Simulation summary

1. Cd2ZnS2Te (I-4m2): PBEsol (remark: without LO-TO splitting) ω_max(Γ) 278 cm⁻¹
2. monoclinic potassium copper zinc fluoride K3CuZn2F9 (C2/m, no. 12): r²SCAN net magnetic moment μ 0.00 Bohr magnetons per atom
3. orthorhombic barium lanthanum silver selenide BaLaAgSe3 (Cmcm, no. 63): r2SCAN+rVV10 highest lattice vibrational frequency 198 cm⁻¹, zone-center wavenumber ν_LO of the highest longitudinal mode 198 cm⁻¹
4. monoclinic Hf2Ta2S3Se5 (Pm, no. 6): rev-vdW-DF2 enthalpy of formation -1.19 eV per atom
5. NiAs-type aluminium arsenide (P63/mmc, no. 194): r²SCAN bulk modulus 93 GPa; vs measured: bulk modulus = 73 GPa (NiAs type, high-pressure phase, extrapolated to zero pressure, EDXD)
6. orthorhombic AuZn2 intermetallic (Immm, no. 71): PBEsol volume per atom 15.0 Å³/atom
7. monoclinic Y4Sb3O (C2/m, no. 12): r²SCAN bulk modulus 47 GPa
8. Nb5Te4(110) [I4/m]/LaN(100) [Fm-3m] stack: r2SCAN+rVV10 minimum interfacial distance 1.89 Å, interfacial dipole 1.68 eV
9. InPS4 (I222): rev-vdW-DF2 computed energy band gap 1.76 eV; vs measured: InPS4 (I-4): band gap = 3.44 eV
10. trigonal Rh2Ir7 intermetallic (P-31m, no. 162): r²SCAN enthalpy of formation -0.02 eV per atom
11. cubic Sm3Sb5O12 (I-43m, no. 217): r²SCAN mass-specific isochoric heat capacity at 298 K 0.323 kJ/(kg K)
12. tetragonal sodium tin selenide Na4SnSe4 (P-421c, no. 114): r2SCAN+rVV10 B/G 2.54, v_l 3.20 km s⁻¹, transverse sound velocity 1.63 km s⁻¹, v_m 1.83 km s⁻¹, θ_Debye 183 K, lower limit of lattice thermal conductivity 0.41 W m⁻¹ K⁻¹
13. tetragonal cerium nickel nitride Ce2NiN2 (I4/mmm, no. 139): r²SCAN principal EFG component V_zz at the Ni site -4.98 ×10²¹ V/m², Ni quadrupolar asymmetry parameter η_Q 0.00, absolute value of the nuclear quadrupole coupling constant of nickel 19.5 MHz, highest NQR transition frequency for Ni 9.76 MHz, principal EFG component V_zz at the N site 1.03 ×10²¹ V/m², N quadrupolar asymmetry parameter η_Q 0.00
14. monoclinic Mg6SeS5 (C2/m, no. 12), holes: r2SCAN with spin–orbit coupling S at carrier concentration 1e+18 cm⁻³ and T = 900 K 772 μV/K, S at carrier concentration 1e+19 cm⁻³ and T = 900 K 574 μV/K, S at carrier concentration 1e+20 cm⁻³ and T = 900 K 377 μV/K, S at carrier concentration 1e+21 cm⁻³ and T = 900 K 189 μV/K
15. P21/c As2Se3(010) on C2/c Li3TaO4(001): r2SCAN+rVV10 work of separation 0.397 J/m², minimum interfacial distance 2.79 Å, interfacial dipole -0.0506 eV
16. tetragonal SrBiS2F (P4/nmm, no. 129), F vacancy (V_F), at the defect's most favorable μ limit: r2SCAN+rVV10 with HSE06 band edges (remark: By its imaginary polar vibration the perfect crystal would distort at 0 K, and these numbers are for the undistorted form) formation energy with the Fermi level at midgap -0.07 eV
17. orthorhombic Ta3W2Mo intermetallic (Cmmm, no. 65), (100) in-plane biaxial strain of +0.5%: r²SCAN (remark: doubtful) E(ε) − E(0) 0.655 meV atom⁻¹
18. tetragonal barium silver fluoride BaAg2F8 (I422, no. 97): HSE06 (remark: doubtful: it includes the strain energy of another functional's geometry) enthalpy of formation -1.88 eV per atom
19. zircon-type hafnium(IV) silicate, interstitial Ti (Ti_i) diffusion, q = +2, unpaired electrons: 2: HSE06 (remark: this method missed its lab check) migration energy along the [0 0 1] direction 0.33 eV
20. rhombohedral sodium yttrium silver iodide Na2YAgI6 (R3, no. 146): PBEsol effective mass of electrons 1.17 m_0
21. orthorhombic PaFeAl2 intermetallic (Cmcm, no. 63): r²SCAN proportion of the positive part of the thermal expansion coefficient α at room temperature cancelled by phonons with Grüneisen parameter γ < 0, from the r2SCAN functional 0.00 %, fully quasi-harmonic mean linear thermal expansivity at room temperature computed with r2SCAN 9.5 ×10⁻⁶ K⁻¹
22. Y6PdSb2 (P-62m): r2SCAN+rVV10 d ln μ/d ln V of the magnetic moment μ 0.40, B 66.9 GPa
23. tetragonal scandium palladium arsenide Sc5Pd2As (I4/mcm, no. 140): r²SCAN plasma frequency ω_p 2.08 eV, rms Fermi velocity ⟨v_F²⟩^(1/2) 2.09 ×10⁵ m/s, λ × ρ_0 26.5 ×10⁻¹⁶ Ω m², ω_p,min 1.93 eV, highest plasma frequency ω_p in any direction 2.36 eV, ρ × λ (best axis) 21.4 ×10⁻¹⁶ Ω m²
24. orthorhombic YBi3 intermetallic (Pmm2, no. 25): r2SCAN+rVV10 computed energy band gap 0.00 eV
25. L10 CrPt: r²SCAN ε″ (interband, 3 eV) 21, ε″ (interband, 5 eV) 7.3
26. monoclinic Ag2HgSnTe2Se2 (C2, no. 5): r2SCAN+rVV10 m* of holes at 29° from the normal to (001) 0.57 m_0, hole effective mass along the b axis 0.64 m_0, hole effective mass m_h* at 29° from [100] 0.91 m_0
27. Fe5Al2Si6 (I-4): r²SCAN volume per atom 12.0 Å³/atom
28. amorphous iron-zirconium-boron (71 at.% Fe, 7 at.% Zr and 22 at.% B): r²SCAN (remark: a learned potential made the glass) harmonic heat capacity at 500 K 0.485 kJ/(kg K), harmonic heat capacity at 600 K 0.493 kJ/(kg K)
29. CaLaPd2Al4 (Amm2): r²SCAN bulk modulus 70 GPa
30. Ca(110) [Fm-3m]/Al2O3(100) [C2/m]: r2SCAN+rVV10 with HSE06 band edges (remark: this method failed a lab check: a barrier's change between two metals on one substrate) n-type Schottky barrier 1.04 eV, p-type Schottky barrier 5.60 eV
31. monoclinic cerium cadmium chloride CeCdCl6 (C2/m, no. 12): r2SCAN+rVV10 shifted to the HSE06 gap real part of the refractive index for E ∥ b at 589 nm 1.97, refractive index n for 589 nm light polarised at 50° to the c axis 2.06, refractive index at 589 nm in a direction 33° from the a axis 2.09
32. hexagonal VCo3 intermetallic (P63/mmc, no. 194): revPBE net magnetic moment μ 0.00 Bohr magnetons per atom